{"formula": "MnFeGaO₄", "sg": "Imma", "xc": "r2SCAN meta-GGA", "shear modulus [GPa]": 65, "Young's modulus [GPa]": 173}
{"formula": "B₂C₁₈O₄F₁₂", "sg": "P2₁/c", "xc": "r2SCAN+rVV10", "density [g/cm³]": 2.25, "energy above competing phases [meV/atom]": 224, "cohesive energy [eV/atom]": 5.92}
{"formula": "La₂CrSbO₇", "sg": "Imma", "xc": "r2SCAN+U", "net moment [μB/atom]": 0.3}
{"formula": "La3RhPt", "sg": "P21/m", "xc": "r2SCAN meta-GGA", "electrons per atom (filled shells, Pt 5d)": 8.9, "band centre from the Fermi level (filled shells, Pt 5d) [eV]": -3.45}
{"formula": "ZrTeS4", "sg": "C2/m", "xc": "r2SCAN+rVV10", "electron mass (along b) [m_e]": 0.21, "electron mass (at 9° from the normal to the ab plane) [m_e]": 0.81, "electron mass (at 9° from a) [m_e]": 2.2}
{"formula": "CuCo₂SiO₅", "sg": "C2/m", "xc": "r2SCAN+U", "volume [Å³/atom]": 12}
{"formula": "Cd₄As₂I₃", "sg": "Pa-3", "xc": "optB86b-vdW", "lattice constant a [Å]": 13.068, "observed": "a = 12.993 Å (diffraction)"}
{"formula": "Zr3Ta3N", "sg": "Fd-3m", "case": "(111) surface, ending in 3 Zr over TaN3", "xc": "r2SCAN meta-GGA", "work function [eV]": 3.5}
{"formula": "Sn/BeTe(001) metal-semiconductor junction", "xc": "r2SCAN with HSE06 band edges", "remark": "this method failed a lab check: a barrier's change between two contacts on one III–V crystal; this method failed a lab check: a barrier's change between two nitrides or other such compounds on Si or Ge", "electron barrier [eV]": 1.58, "hole barrier [eV]": 0.83}
{"formula": "AuV3O6", "sg": "P21", "xc": "r2SCAN+U", "remark": "the magnetic order is undecided", "net moment [μB/atom]": 0.3}
{"formula": "CaCuGe₂O₆", "sg": "C2/c", "xc": "r2SCAN shifted to the HSE06 gap", "refractive index at long wavelengths": 1.79, "electronic permittivity": 3.22, "refractive index at 589 nm": 1.82, "birefringence at long wavelengths": 0.061, "birefringence at 589 nm": 0.066, "Abbe number": 39}
{"formula": "K6PaO6", "sg": "R-3", "xc": "r2SCAN shifted to the HSE06 gap", "refractive index at long wavelengths": 2.00, "electronic permittivity": 4.02, "refractive index at 589 nm": 2.29, "birefringence at long wavelengths": 0.014, "birefringence at 589 nm": 1.102, "onset of direct absorption at 1 per μm [eV]": 0.80}
{"formula": "ZnInAlO₄", "sg": "Imma", "xc": "PET-MAD-S 1.6 (machine-learned potential)", "remark": "without LO-TO splitting", "top optical phonon [cm-1]": 668}
{"formula": "ordered Cu₂Sn₀.₁₂₅Si₀.₈₇₅O₃", "sg": "P1", "xc": "B3LYP", "net moment [μB/atom]": 0.0}
{"formula": "ordered Hg₀.₂Zn₀.₈S₀.₂Te₀.₈", "sg": "R3m", "xc": "HISS+SOC", "mean electron mass [m_e]": 0.12}
{"formula": "HfZrCSb", "sg": "P6₃mc", "xc": "r2SCAN meta-GGA", "reflectance (450 nm) [%]": 44, "reflectance (550 nm) [%]": 51, "reflectance (633 nm) [%]": 59, "reflectance (650 nm) [%]": 59}
{"formula": "ZrVCu₂Ga₄", "sg": "P4mm", "case": "+1.5% [100] uniaxial strain", "xc": "r2SCAN meta-GGA", "volume [Å³/atom]": 15}
{"formula": "Ta2VCr3", "sg": "R-3m", "xc": "r2SCAN meta-GGA", "electrons per atom (filled shells, Ta 5d)": 3.9, "band centre from the Fermi level (filled shells, Ta 5d) [eV]": -2.31, "electrons per atom (filled shells, V 3d)": 3.9, "band centre from the Fermi level (filled shells, V 3d) [eV]": -1.98, "electrons per atom (filled shells, Cr 3d)": 5.2, "band centre from the Fermi level (filled shells, Cr 3d) [eV]": -2.06}
{"formula": "α-quartz SiO2", "sg": "P3221", "case": "C on O's site next to S on O's site", "xc": "HSE06 hybrid DFT", "remark": "C_O–S_O(-2) has rearranged away from the named sites", "binding energy (positive if they attract) (C_O(-2) + S_O(0) → C_O–S_O(-2)) [eV]": 1.49}
{"formula": "Mg4Rh2PtAu", "sg": "R-3m", "case": "(10-10) surface, 3.8 Å film", "xc": "r2SCAN meta-GGA", "surface energy [J/m2]": 1.6}
{"formula": "TmCuPb", "sg": "P6₃mc", "xc": "r2SCAN meta-GGA", "remark": "metallic, and in good metals electrons carry most of the heat", "bulk over shear modulus": 1.53, "longitudinal sound speed [km/s]": 3.65, "transverse sound speed [km/s]": 2.16, "mean sound speed [km/s]": 2.39, "Debye temperature [K]": 256, "minimum lattice thermal conductivity [W/(m K)]": 0.57}
{"formula": "Y₂InCl₇", "sg": "Pnma", "xc": "r2SCAN+rVV10 shifted to the HSE06 gap", "onset of direct absorption at 1 per μm [eV]": 4.95, "calculated onset above band gap [eV]": 0.25, "onset of direct absorption at 10 per μm [eV]": 5.16, "direct absorption at 589 nm [per μm]": 0.00, "efficiency of an ideal solar cell 0.5 μm thick by direct absorption [%]": 0.0}
{"formula": "CrRuF₆", "sg": "R-3", "xc": "r2SCAN+U", "bulk modulus [GPa]": 49}
{"formula": "SrMnPF", "sg": "P4/nmm", "xc": "r2SCAN meta-GGA", "energy above hull [meV/atom]": 0.0, "cohesive energy [eV/atom]": 4.58, "density [g/cm³]": 4.37}
{"formula": "LiYSiO₄", "sg": "P2₁/c", "xc": "r2SCAN meta-GGA", "net moment [μB/atom]": 0.0}
{"formula": "PbTiF₆", "sg": "Fm-3m", "xc": "PET-MAD-S 1.6 (machine-learned potential)", "bulk modulus [GPa]": 53}
{"formula": "cubic BAs", "sg": "F-43m", "case": "arsenic-silicon pair (As(B)–Si(B))", "xc": "HSE06 hybrid DFT", "binding energy (positive if they attract) (As_B(+2) + Si_B(+1) → As_B–Si_B(+3)) [eV]": -0.90, "binding energy (positive if they attract) (As_B(+1) + Si_B(+1) → As_B–Si_B(+2)) [eV]": -0.49, "binding energy (positive if they attract) (As_B(0) + Si_B(+1) → As_B–Si_B(+1)) [eV]": -0.04, "binding energy (positive if they attract) (As_B(0) + Si_B(+1) + e⁻ → As_B–Si_B(0)) [eV]": 0.36, "binding energy (positive if they attract) (As_B(0) + Si_B(+1) + 2 e⁻ → As_B–Si_B(-1)) [eV]": 0.60}
{"formula": "LaRu₂Zn₂C", "sg": "P4/mmm", "xc": "r2SCAN meta-GGA", "permittivity at 633 nm (ε1)": 0.98, "permittivity at 633 nm (ε2)": 17}
{"formula": "Zr2TiAuC", "sg": "P4/mmm", "xc": "r2SCAN meta-GGA", "shear modulus [GPa]": 104, "Young's modulus [GPa]": 257, "Poisson ratio": 0.24, "density [g/cm³]": 8.57, "hydrostatic bulk modulus [GPa]": 165, "universal anisotropy index": 0.25}
{"formula": "Fe₃Ni(111)", "sg": "P4/mmm", "xc": "r2SCAN meta-GGA", "work function [eV]": 4.8}
{"formula": "amorphous Si53Mg30Al17 oxide", "xc": "r2SCAN+rVV10", "remark": "a learned potential made the glass; this method failed its lab check; its conductivities tend to be low", "Allen-Feldman thermal conductivity at 300 K [W/(m K)]": 1.04, "thermal diffusivity at 300 K [mm²/s]": 0.497}
{"formula": "SrV2O(PO4)2", "sg": "Pnma", "xc": "HSE06 hybrid DFT", "sizes of the largest moments within atomic spheres (V) [μB]": 1.59}